DFT results

We ran r2SCAN on trigonal La$_{2}$PtAl$_{6}$ (No. 164) and found that its density of electronic states at ε$_{F}$ is 0.53 per eV per atom.
When francisite-type BiCu$_{3}$O$_{2}$(SeO$_{3}$)$_{2}$I is calculated with r²SCAN+rVV10 shifted to the HSE06 gap, the computed excess of the optical onset over the energy gap is 0.24 eV, the direct absorption edge (α = 10 μm⁻¹) is 2.82 eV, the direct absorption coefficient at 589 nm is 0.00 per μm and the ideal solar cell efficiency for a 0.5 μm thick absorber with direct absorption only is 8.4 %.
When V$_{Se}$ in monoclinic Cu$_{2}$Ga$_{2}$SeS$_{3}$ (No. 5) is calculated with r²SCAN with HSE06 band edges, the ZPL energy for hole capture by the -1 charge state is 1.52 eV, the relaxation energy for hole capture in charge state -1 is 0.47 eV, the average phonon energy ⟨ħω⟩ for hole trapping at a defect of charge -1 is 12 meV, the crossing-point barrier for nonradiative multiphonon hole capture by the center in charge state -1 is 0.59 eV, the PL band maximum ħω_max for radiative capture of a VBM hole in charge state -1 is 1.05 eV and the photoluminescence linewidth at 300 K for recombination of a valence-band hole with the defect in charge state -1 is 0.37 eV.
When the (001) surface plane of monoclinic NbWMo (No. 12) (film thickness 9.0 Å) is calculated with r²SCAN+SOC, the E$_{vac}$ − E$_{F}$ is 3.10 eV.
When C on As's site in CuAu-ordered GaAlAs2 (P-4m2) is calculated with r²SCAN with HSE06 band edges, the (0/-) charge transition level above the VBM is 0.04 eV and the (0/-) charge transition level below the CBM is 1.80 eV.
When orthorhombic ZnSiO$_{3}$ (No. 72) is calculated with r2SCAN, the electron effective mass is 0.45 mₑ.
We ran r2SCAN on FeIr (Pm-3m) and found that its shear modulus μ is 101 GPa, its Young's modulus E is 267 GPa, its Poisson's ratio is 0.33, its ρ$_{calc}$ is 15.4 g/cc, its bulk modulus B is 256 GPa and its universal anisotropic index is 2.5.
We ran r2SCAN on tetragonal RbK₂AsO₄ (I4̄2m) and found that its magnitude of the K quadrupole coupling constant is 7.12 MHz, its highest-frequency K NQR line is 3.56 MHz, its V$_{zz}$ at the As nucleus is 0.90 ×10²¹ V/m², its electric field gradient asymmetry η at the arsenic nucleus is 0.00, its magnitude of the As quadrupole coupling constant is 6.79 MHz and its highest-frequency As NQR line is 3.40 MHz.
We ran r2SCAN on tetragonal SrNiGe$_{3}$ (No. 107) and found that its 3d-projected electron count per Ni site in the occupied bands is 8.9, its occupied Ni 3d band centre relative to E$_{F}$ is -2.20 eV, its 4s-projected electron count per Ge site in the occupied bands is 1.6, its occupied Ge 4s band centre relative to E$_{F}$ is -8.42 eV, its 4p-projected electron count per Ge site in the occupied bands is 2.9 and its occupied Ge 4p band centre relative to E$_{F}$ is -3.29 eV.
When triclinic Ba$_{2}$Zn$_{2}$B$_{6}$O$_{13}$ (No. 2) is calculated with r2SCAN, the atomic volume is 12.2 Å^3/atom. Measurements on Ba2Zn2B6O13 (P-1) find a volume of 12.04 Å³/atom (300 K, diffraction).
When Cd4Be3Si3O12S (P-43n) (at 600 K) is calculated with r2SCAN, the phonon frequency at 50% of cumulative κ$_{lat}$ (grain size 100 nm) is 51 cm^-1 and the phonon frequency at 90% of cumulative κ$_{lat}$ (grain size 100 nm) is 327 cm^-1.
When ZrNbSi (P4/nmm) is calculated with r2SCAN (remark: metallic, and in good metals electrons carry most of the heat), the Pugh's ratio B/G is 2.90, the longitudinal sound velocity v$_{L}$ is 5.97 km/s, the sound velocity v$_{T}$ (shear mode) is 2.91 km/s, the Debye sound velocity v$_{D}$ is 3.26 km/s, the Debye characteristic temperature is 370 K and the minimum lattice thermal conductivity is 0.95 W/mK.
We ran r2SCAN on hexagonal TiNbCAs (No. 186) and found that its occupied As 4s band centre relative to E$_{F}$ is -11.46 eV, its 4p-projected electron count per As site in the occupied bands is 3.6 and its occupied As 4p band centre relative to E$_{F}$ is -3.56 eV.
We ran r²SCAN with HSE06 band edges on the ScIr$_{2}$/ZnO (0001) interface (remark: this method failed its lab check) and found that its electron Schottky barrier is -0.43 eV and its hole Schottky barrier is 2.93 eV.
When F-43m GaAs(110) on F-43m CuBr(110) is calculated with r²SCAN+rVV10 with dielectric-dependent hybrid r²SCAN band edges (remark: not checked against measurements), the valence band offset ΔE$_{v}$ (positive if lower in CuBr) is 0.79 eV and the conduction band offset ΔE$_{c}$ (positive if lower in CuBr) is -0.53 eV. When the interface of GaAs with CuBr is measured, the valence band offset is 0.85 eV (in size, photoemission) and the conduction band offset is 0.74 eV (CuBr's edge is the higher, photoemission).
When Cu2ZnGe5P8 (I-4m2) is calculated with r²SCAN+rVV10, the shear modulus μ is 54 GPa and the Young's modulus E is 136 GPa.